DFT results

At the PBEsol level, α-CdP2 shows a lowest q = 0 optical phonon frequency ν_opt (minus sign if imaginary) of 55.87 cm⁻¹, an αV/3 (300 K) of 6.079 ppm/K, a Grüneisen γ(300 K) of 0.725, a heat capacity at constant pressure (300 K) of 65.91 J/(mol K) and an entropy (298.15 K) of 88.71 J/(mol K). Experiment gives CdP2 (P43212) a heat capacity of 68.19 J/(mol K) (300 K).
According to PBEsol+DMFT, Pt3Ir2Co5 (space group P3m1, No. 156) ((0001)-plane biaxial strain: +2.25%) has a coefficient of the T-linear term in the electronic heat capacity of 178.5 mJ/(mol K²).
At the r²SCAN+rVV10 level, Ge2SbTe4 (space group C2/m, No. 12) shows a distance to the convex hull of 87 meV atom⁻¹, an E_coh per atom of 3.00 eV atom⁻¹, a DOS at EF of 0.36 per eV per atom, a bare Sommerfeld coefficient of 5.95 mJ/(mol K²), a density of 6.12 g/cm^3 and a ΔEf with SOC of -0.006 eV atom⁻¹. In the lab, Ge2SbTe4 (amorphous) shows a density of 5.9 g/cm³ (film, X-ray reflectometry).
At the PBEsol+DMFT level, Ru5CoNi2 (space group I4/mmm, No. 139) shows a coefficient of the T-linear term in the electronic heat capacity of 60.584 mJ/(mol K²).
According to r²SCAN+U, Ba3Fe2PtO9 (space group P63mc) has a vibrational entropy S_vib at T = 50 K of 27 J/(mol K), a vibrational entropy S_vib at T = 100 K of 98 J/(mol K), a vibrational entropy S_vib at T = 200 K of 242 J/(mol K), a vibrational entropy S_vib at T = 298 K of 357 J/(mol K), a vibrational entropy S_vib at T = 600 K of 592 J/(mol K) and a vibrational entropy S_vib at T = 1000 K of 777 J/(mol K).
At the PBEsol+DMFT level, MoAl3 (space group Fmmm, No. 69) shows a coefficient of the T-linear term in the electronic heat capacity of 8.956 mJ/(mol K²).
According to r2SCAN, Mn2RuSi (space group F-43m, No. 216) has a mass-specific heat capacity at 300 K of 0.395 J/g·K and an electronic specific heat Cel of 1.6 J/(mol K).
According to r2SCAN, Mg6GaO8 (space group Fm-3m, No. 225) has a vibrational entropy S_vib at T = 50 K of 3 J/(mol K), a vibrational entropy S_vib at T = 100 K of 28 J/(mol K), a vibrational entropy S_vib at T = 200 K of 126 J/(mol K), a vibrational entropy S_vib at T = 298 K of 226 J/(mol K), a vibrational entropy S_vib at T = 600 K of 452 J/(mol K) and a vibrational entropy S_vib at T = 1000 K of 634 J/(mol K).